Computed values

At the DFT (r2SCAN) level, Sc6AgC3 in P21/m shows an average volume per atom of 17.0 A^3/atom.
At the DFT (r2SCAN) level, GeNiZr4 in #124 shows a mean Bader atomic volume of zirconium of 18.6 Å^3, a mean Bader atomic volume of nickel of 19.2 Å^3 and a mean Bader atomic volume of germanium of 22.2 Å^3.
At the DFT (r2SCAN) level, C13H16N2O2S in #2 shows a r2SCAN band gap without spin-orbit coupling of 2.48 eV.
According to r²SCAN+U+rVV10, CaMnSn2Br8 in P2/m has a m*_DOS (electrons) of 2.0 m0, a conduction-band effective DOS at 300 K of 6.8e+19 cm^-3, a separation between the lowest conduction band and the next one of the same spin of 0.13 eV, an effective mass (holes) of 1.0 m0, a hole density-of-states effective mass of 1.9 m0 and a NV (300 K) of 6.5e+19 cm^-3.
At the DFT (r2SCAN) level, Ba6Mg19Al4 in R3m shows a density of 2.81 g/cm^3, a signed distance to the hull of all other phases (positive above) of -1 meV per atom, an atomization energy per atom of 2.17 eV/atom and a total density of states (TDOS) at EF of 0.41 per eV per atom.
According to r²SCAN+rVV10, AgSn4Te5 in #139 has a modulus of rigidity of 22.1 GPa, a Young's modulus E of 57.8 GPa, a Poisson's ratio of 0.31, a density of 6.77 g/cm^3, a K of 49.3 GPa and an elastic anisotropy (universal index) of 2.5.
At the MACE-MPA-0 (machine-learned potential) level, Au2HgSiTe4 in #121 shows an average volume per atom of 32.1 A^3/atom.
According to r²SCAN+rVV10, the (010) surface of Mg2MnTe3 in Cc (ending in MgMnTe2 over MgMnTe2, from the bulk band edges) has a surface ionization potential of 5.97 eV.
At the LAK, Reuss's bound, as under hydrostatic pressure level, As2CuO4 in #135 shows a bulk modulus K of 34 GPa.
At the DFT (r2SCAN) level, B8C4ScTi3V4W4 in #25 shows a density of 8.69 g/cm^3, a signed distance to the hull of all other phases (positive above) of 37 meV per atom and a total density of states (TDOS) at EF of 0.30 per eV per atom.
According to DFT (r2SCAN), Sb2TaZr5 in #140 (remark: metallic, and in good metals electrons carry most of the heat) has a ratio of bulk to shear moduli (K/G) of 1.99, a longitudinal speed of sound of 4.72 km/s, a transverse sound velocity of 2.59 km/s, a mean sound velocity vm of 2.89 km/s, a ΘD of 306 K and a κL,min of 0.70 W/m·K.
At the DFT (r2SCAN) level, CuMg8 in #139 shows an occupation n_3d per Cu atom of 9.9 and a Cu 3d-band center vs. EF (occupied states) of -3.13 eV.
At the DFT (r2SCAN) level, the (0001) surface plane of Mo13N24 in #187 shows a work function Φ of 7.05 eV.
According to r²SCAN+U, CaCl6InU in #163 has a separation of the two highest valence bands in the VBM spin channel of 0.00 eV and an energy separation between the spin-up and spin-down valence-band maxima of 1.67 eV.
According to hybrid DFT (HSE06), CsF5 in #194 has a calculated Eg of 3.45 eV.
According to DFT (r2SCAN), RaCm2F8 in C2/m has a mh at 3° to [100] of 12 m0.
According to DFT (r2SCAN), PSiW2 in #99 has a lowest optical phonon frequency at Γ (imaginary shown as negative) of 156.4 cm-1.
At the DFT (r2SCAN) level, Au4Ca3In4 in #71 shows an electronic density of states N(EF) with SO coupling of 0.47 per eV per atom.
According to DFT (r2SCAN), La3Mg4Si4 in #71 has a bare intraband plasma frequency ħω_p of 2.41 eV, a smallest eigenvalue of the unscreened plasma frequency tensor of 2.33 eV, a lowest plasmon excitation energy of 13.18 eV, a solar absorptance of an opaque sample of 52 %, a VLT (10 nm film) of 26 % and a width of the hyperbolic region of 0.00 eV.
According to DFT (r2SCAN), BrI5NaRb2Rh in #8 has a density of 4.136 g/cm^3, an average nearest-neighbour interatomic distance of 2.868 Å, a cell parameter a of 13.72 Å, a unit-cell edge length b of 7.974 Å, a c-axis lattice parameter of 7.454 Å and a β angle of the conventional unit cell of 95.15 deg.
According to r²SCAN+rVV10, CH3NH3SnI3 in #6 has a calculated lowest direct bandgap including spin-orbit interaction of 0.25 eV.
According to r²SCAN+rVV10, C15H13MnNO5 in #2 has an E above hull of 205 meV per atom, an atomization energy per atom of 5.16 eV/atom and a density of 1.65 g/cm^3.
At the r²SCAN+rVV10 level, AlLa3Se6 in #36 shows a modulus of rigidity of 21.7 GPa, a Young's modulus E of 57.4 GPa, a Poisson's ratio of 0.32, a density of 5.22 g/cm^3, a K of 53.5 GPa and an elastic anisotropy (universal index) of 0.23.
According to DFT (r2SCAN), Cu2Yb in #194 has a bulk modulus K of 85 GPa.
According to hybrid DFT (HSE06), Br5In3Sn in #19 has a calculated smallest valence-to-conduction band separation at the same k-point of 2.74 eV, a calculated energy gap including spin-orbit interaction of 2.58 eV and a calculated lowest direct bandgap including spin-orbit interaction of 2.67 eV.
According to DFT (r2SCAN), Al2InN3 in #36 has an occupation n_5s per In atom of 0.7, a mean energy of the filled indium 5s states measured from the valence band edge of -5.13 eV, an occupation n_5p per In atom of 0.9, a mean energy of the filled indium 5p states measured from the valence band edge of -2.45 eV, an occupation n_3p per Al atom of 0.8 and a mean energy of the filled aluminum 3p states measured from the valence band edge of -2.96 eV.
According to r²SCAN+U, Li4TaVO6 in C2 has a magnitude of the V quadrupole coupling constant of 9.63 MHz and a highest ν_NQR(V) of 2.06 MHz.
According to r²SCAN+rVV10, F-43m LiAlSi(100) on P-1 Nb2Se9(001) has an interfacial work of separation of 1.79 J m-2, a minimum interfacial distance of 2.39 Å and an interfacial dipole energy of -0.52 eV.
At the vdW-DF2 level, normal spinel Fe2O4Zn shows a spin moment at the Fe site of 3.61 μ_B and a spin moment at the O site of 0.08 μ_B. As measured, Fe2O4Zn (Fd-3m) has an ordered moment of 3 μB (single crystal, for Fe, 6 K, single-crystal neutron diffraction).
According to MACE-MPA-0 (machine-learned potential), Sb4Sc5Te in #71 has a bulk modulus K of 64 GPa.
At the hybrid DFT (HSE06) level, ilmenite-type CaO3Sn (strained +2.25% in shear between [1-100] and [11-20]) shows a strong-absorption edge at α = 10 × 10⁴ cm⁻¹ of 5.410 eV, a R(589 nm) of 8.826 %, a n at 589 nm of 1.845, an optical extinction coefficient at a wavelength of 589 nm of 0.000, a n at 193 nm of 2.200 and an optical extinction coefficient at a wavelength of 193 nm of 0.332.
According to r²SCAN+rVV10, Hg2InRbTe4 in #23 has an average volume per atom of 37.6 A^3/atom.